formula	symmetry	system	functional	result	experiment
NaBaP₃O₉	P2₁2₁2₁	F_O defect, Wyck. 4a, frac. coords. 0.01 0.06 0.93, most defect-favoring growth limit	r²SCAN with HSE06 band edges	formation energy with Fermi level in mid gap 0.88 eV	-
Ti₃NbPt₂	P4/mmm	-	PBEsol+DMFT	largest lasting moment of a d shell in the paramagnet 0.206 μB; largest instantaneous moment of a d shell 1.761 μB; mass enhancement of the quasiparticles 1.163	-
Co₃Al₄	I4/mmm	-	r²SCAN+SOC	magnetic moment 0.51 μB/atom	-
Y5Ru2O12	C2/m	at 300 K	r²SCAN	lattice thermal conductivity (a) 9.5 W/(m K); lattice thermal conductivity (b) 14 W/(m K); lattice thermal conductivity (c) 8.2 W/(m K)	-
calcite-type InBO₃	-	uniaxially strained by +1% along [11̄00]	LDA	volume 10.3 Å³/atom	unstrained InBO3 (R-3c): volume 10.36 Å³/atom (296 K, diffraction)
V₄MnRh₅	P4/mmm	-	r²SCAN	mean Bader charge (V) 1.11 e; mean Bader charge (Mn) 0.70 e; mean Bader charge (Rh) -1.03 e	-
Ni2ZrSb	P63/mmc	-	r²SCAN	highest mode slope 3.1 cm-1/GPa; highest mode Gruneisen parameter 2.07; least Gruneisen parameter of modes from 50 cm-1 1.3; bulk modulus 156 GPa	-
Cu2GeSSe2	Cmc21	-	BEEF-vdW	onset of strong absorption (10 per μm) 0.806 eV; reflectance at 589 nm 29.06 %; refractive index at 589 nm 2.506; extinction coefficient at 589 nm 1.356; refractive index at 193 nm 2.267; extinction coefficient at 193 nm 1.916	-
ZnP₂	Pna2₁	(1 0 0) slab, top layer Zn, then P, from the bulk band edges	r²SCAN	surface electron affinity 3.50 eV	-
AgBiS₂	I4₁/amd	-	r²SCAN	field gradient Vzz (Ag) 4.91 ×10²¹ V/m²; field gradient's asymmetry (Ag) 0.00; field gradient Vzz (Bi) -7.77 ×10²¹ V/m²; field gradient's asymmetry (Bi) 0.00; quadrupole coupling size (Bi) 79.3 MHz; highest NQR line (Bi) 13.2 MHz	-
ScAgCuIn	F4̄3m	-	GGA-PBEsol	elastic constant C44 66.53 GPa; Drude plasma energy (mean over directions) 4.777 eV; resistivity times mean free path, ρλ (mean over directions) 13.86 10⁻¹⁶ Ω m²; Poisson's ratio (Hill average) 0.345	-
Bi₂AsTe	R3̄m	-	PBEsol with spin–orbit coupling	electron phonon coupling lambda 0.87; three lowest branches share of lambda 32 %; superconducting temperature 3.9 K; superconducting temperature anisotropic 4.1 K; superconducting temperature by McMillan's formula 4.1 K; superconducting temperature by Allen and Dynes formula 4.3 K	-